| Compound | Space group | expt. | Theory | Remark | Result |
|---|---|---|---|---|---|
| perovskite RbMnF<sub>3</sub> | Pm-3m | electronic permittivity = 2.09 (single crystal, infrared reflectivity at room temperature) | DFT (PBE) | - | electronic permittivity 2.64 |
| Mg<sub>6</sub>ZnVO<sub>8</sub> | P4/mmm | - | r2SCAN+U and HSE06 | - | electronic permittivity 3.38; ionic permittivity 7.52; refractive index 1.84; birefringence 0.026; reflectance below the gap 0.087; electronic polarisability 16.0 Å³ per formula unit |
| KCuSe | P6<sub>3</sub>/mmc | - | HSE06 hybrid DFT | - | electronic permittivity 5.25; refractive index 2.29; birefringence 0.570; reflectance below the gap 0.154; electronic polarisability 10.1 Å³ per formula unit |
| paracelsian (BaAl<sub>2</sub>Si<sub>2</sub>O<sub>8</sub>) | - | refractive index = 1.5824 (paracelsian, at 589 nm); BaAl2Si2O8 (celsian, C2/c): size of the birefringence = 0.01 (at 589 nm) | HSE06 hybrid DFT | - | electronic permittivity 2.46; refractive index 1.57; birefringence 0.016; reflectance below the gap 0.049; electronic polarisability 14.6 Å³ per formula unit |
| Mg<sub>14</sub>ZnVO<sub>16</sub> | Pmmm | - | r2SCAN+U and HSE06 | - | electronic permittivity 3.17; ionic permittivity 7.10; refractive index 1.78; birefringence 0.015; reflectance below the gap 0.079; electronic polarisability 30.1 Å³ per formula unit |
| Nd<sub>2</sub>Mn<sub>3</sub>Sb<sub>4</sub>S<sub>12</sub> | P-1 | - | r2SCAN and PBEsol+U | - | electronic permittivity 10.4; refractive index 3.22; birefringence 0.406; reflectance below the gap 0.277; electronic polarisability 85.1 Å³ per formula unit; highest polar longitudinal frequency 340 cm-1 |
| BaGd<sub>2</sub>PdO<sub>5</sub> | P4/mbm | - | r2SCAN and HSE06 | - | electronic permittivity 4.77; ionic permittivity 19.8; refractive index 2.18; birefringence 0.096; reflectance below the gap 0.138; electronic polarisability 17.1 Å³ per formula unit |
| Ca<sub>2</sub>Mg<sub>2</sub>As<sub>3</sub> | C2/m | - | HSE06 hybrid DFT | - | electronic permittivity 8.51; refractive index 2.92; birefringence 0.220; reflectance below the gap 0.239; electronic polarisability 28.3 Å³ per formula unit |
| Ba<sub>3</sub>B<sub>6</sub>O<sub>11</sub>(OH)<sub>2</sub> | Pc | - | r2SCAN meta-GGA | - | electronic permittivity 2.83; ionic permittivity 6.14; refractive index 1.68; birefringence 0.013; reflectance below the gap 0.065; electronic polarisability 25.1 Å³ per formula unit |
| CaI<sub>2</sub>Cl<sub>4</sub> | Imma | - | HSEsol | - | electronic permittivity 3.25; lowest optical vibration at Γ -12 cm⁻¹; highest vibration at Γ, with the longitudinal shift 304 cm⁻¹ |
| MgHg<sub>2</sub>CdS<sub>4</sub> | I-42m | - | r2SCAN and r2SCAN+rVV10 | - | electronic permittivity 6.24; ionic permittivity 6.99; refractive index 2.50; birefringence 0.050; reflectance below the gap 0.183; electronic polarisability 29.9 Å³ per formula unit |
| CoBO3 | R-3c | - | HSE06 hybrid DFT | - | electronic permittivity 5.03; refractive index 2.24; birefringence 0.094; reflectance below the gap 0.147; electronic polarisability 5.36 Å³ per formula unit |
| CsAlSiO<sub>4</sub> | Pna2<sub>1</sub> | CsAlSiO4 (phase not stated): refractive index = 1.574 (at 589 nm) | r2SCAN meta-GGA | - | electronic permittivity 2.51; ionic permittivity 4.33; refractive index 1.59; birefringence 0.001; reflectance below the gap 0.051; electronic polarisability 9.18 Å³ per formula unit |
| MnAs<sub>2</sub>O<sub>6</sub> | P-31m | - | HSE06 hybrid DFT | - | electronic permittivity 3.63; refractive index 1.90; birefringence 0.150; reflectance below the gap 0.097; electronic polarisability 10.5 Å³ per formula unit |
| Ba<sub>3</sub>(BO<sub>3</sub>)(PO<sub>4</sub>) | P6<sub>3</sub>mc | - | r2SCAN meta-GGA | - | electronic permittivity 2.99; ionic permittivity 9.38; refractive index 1.73; birefringence 0.029; reflectance below the gap 0.071; electronic polarisability 18.5 Å³ per formula unit |
| SnGeSe<sub>2</sub> | Pmc2<sub>1</sub> | - | HSE06 hybrid DFT | - | electronic permittivity 13.7; refractive index 3.70; birefringence 0.195; reflectance below the gap 0.330; electronic polarisability 19.6 Å³ per formula unit |
| Lu<sub>2</sub>Ge<sub>2</sub>O<sub>7</sub> | P4<sub>1</sub>2<sub>1</sub>2 | - | r2SCAN meta-GGA | - | electronic permittivity 3.57; ionic permittivity 7.21; refractive index 1.89; birefringence 0.010; reflectance below the gap 0.095; electronic polarisability 15.2 Å³ per formula unit |
| Sr<sub>4</sub>Zn<sub>3</sub>F<sub>14</sub> | P-62m | - | r2SCAN meta-GGA | has imaginary modes | electronic permittivity 2.33; ionic permittivity 8.96; refractive index 1.53; birefringence 0.005; reflectance below the gap 0.043; electronic polarisability 20.7 Å³ per formula unit |
| TeO2 | Pmc21 | TeO2 (alpha, tetragonal paratellurite, P41212): electronic permittivity = 5.38 (single crystal, along c, 300 K, FT-IR reflectance); TeO2 (phase not stated): refractive index = 2.26 (at 633 nm, circularly polarised light); TeO2 (tellurite, Pbca): size of the birefringence = 0.35 (single crystal, at 671 nm) | r2SCAN and r2SCAN+rVV10 | has imaginary modes | electronic permittivity 4.78; refractive index 2.19; birefringence 0.218; reflectance below the gap 0.139; electronic polarisability 6.01 Å³ per formula unit; highest polar longitudinal frequency 794 cm-1 |
| RbZn<sub>2</sub>(BO<sub>3</sub>)Br<sub>2</sub> | R32 | - | r2SCAN meta-GGA | - | electronic permittivity 2.55; ionic permittivity 2.18; refractive index 1.60; birefringence 0.036; reflectance below the gap 0.053; electronic polarisability 17.2 Å³ per formula unit |
| Ce<sub>2</sub>O<sub>2</sub>Te | I4/mmm | - | r2SCAN+U and HSE06 | - | electronic permittivity 6.28; ionic permittivity 24.3; refractive index 2.51; birefringence 0.233; reflectance below the gap 0.185; electronic polarisability 16.6 Å³ per formula unit |
| Gd<sub>5</sub>O<sub>4</sub>(SeO<sub>3</sub>)<sub>2</sub>Br<sub>3</sub> | C2/m | - | HSE06 hybrid DFT | - | electronic permittivity 3.79; refractive index 1.95; birefringence 0.111; reflectance below the gap 0.103; electronic polarisability 39.9 Å³ per formula unit |
| NaLuGeO4 | Pnma | - | r2SCAN0 | - | electronic permittivity 2.87; lowest optical vibration at Γ 64 cm⁻¹; highest vibration at Γ, with the longitudinal shift 897 cm⁻¹ |
| Ba<sub>2</sub>SnTe<sub>3</sub> | C2/c | - | r2SCAN and r2SCAN+rVV10 | - | electronic permittivity 7.69; refractive index 2.77; birefringence 0.156; reflectance below the gap 0.221; electronic polarisability 39.7 Å³ per formula unit; highest polar longitudinal frequency 146 cm-1 |
| Rb3TlCl6 | P21/c | - | r2SCAN and r2SCAN+rVV10 | - | electronic permittivity 2.85; ionic permittivity 4.12; refractive index 1.69; birefringence 0.019; reflectance below the gap 0.066; electronic polarisability 27.9 Å³ per formula unit |
| La<sub>3</sub>MoN<sub>5</sub> | I4/mcm | - | HSE06 hybrid DFT | - | electronic permittivity 8.07; refractive index 2.84; birefringence 0.110; reflectance below the gap 0.230; electronic polarisability 23.7 Å³ per formula unit |
| cubic CsCdBr<sub>3</sub> | - | CsCdBr3 (P63/mmc): refractive index = 1.76 (at 1000 nm, quoted in a review table) | r2SCAN and r2SCAN+rVV10 | - | electronic permittivity 3.75; ionic permittivity 7.98; refractive index 1.94; birefringence 0.000; reflectance below the gap 0.102; electronic polarisability 18.9 Å³ per formula unit |
| Ba<sub>2</sub>GeSe<sub>4</sub> | P2<sub>1</sub>/m | - | HSE06 hybrid DFT | - | electronic permittivity 5.35; refractive index 2.31; birefringence 0.065; reflectance below the gap 0.157; electronic polarisability 30.3 Å³ per formula unit |
| CsErZnTe<sub>3</sub> | Cmcm | - | HSEsol | - | electronic permittivity 5.97; lowest optical vibration at Γ 26 cm⁻¹; highest vibration at Γ, with the longitudinal shift 201 cm⁻¹ |
| Ba<sub>2</sub>HfSe<sub>3</sub>S | Immm | - | r2SCAN and r2SCAN+rVV10 | - | electronic permittivity 6.89; ionic permittivity 23.1; refractive index 2.62; birefringence 0.138; reflectance below the gap 0.201; electronic polarisability 32.8 Å³ per formula unit |
| InAlSe<sub>2</sub> | C2/c | - | r2SCAN and r2SCAN+rVV10 | has imaginary modes | electronic permittivity 9.22; refractive index 3.04; birefringence 0.660; reflectance below the gap 0.254; electronic polarisability 18.3 Å³ per formula unit; highest polar longitudinal frequency 386 cm-1 |
| MnSiO<sub>3</sub> | C2/c | MnSiO3 (rhodonite, P-1): refractive index = 1.724 (natural mineral), size of the birefringence = 0.014 (natural gem material) | r2SCAN+U and HSE06 | - | electronic permittivity 3.00; ionic permittivity 5.42; refractive index 1.73; birefringence 0.032; reflectance below the gap 0.072; electronic polarisability 5.55 Å³ per formula unit |